First-principles data

compound  space group  method  remark  ΔE$_{f}$ [eV/atom]  measured
tetragonal TiCl$_{2}$F  P4$_{2}$/mmc  r2SCAN+U  -  -2.50  -
hexagonal HfP$_{2}$  P6/mmm  DFT-PBE  -  -0.22  -
tetragonal LiZrIn$_{2}$  P4/mmm  DFT-r2SCAN  -  -0.40  -
orthorhombic BaRu$_{2}$B$_{2}$  Fddd  DFT-r2SCAN  -  -0.25  -
monoclinic Tl$_{2}$SnO$_{3}$  C2/m  vdW-DF-cx  -  -1.04  -
orthorhombic Ca$_{3}$Ni$_{4}$Si$_{11}$  Amm2  DFT-r2SCAN  -  -0.45  -
CuSe2  Pa-3  DFT-PBEsol  -  -0.11  CuSe2 (Pnnm): formation enthalpy = -43.1 kJ/mol (powder, 298.15 K, calorimetry)
In3GaO6  R3  DFT (LDA)  doubtful: it includes the strain energy of another functional's geometry  -1.91  -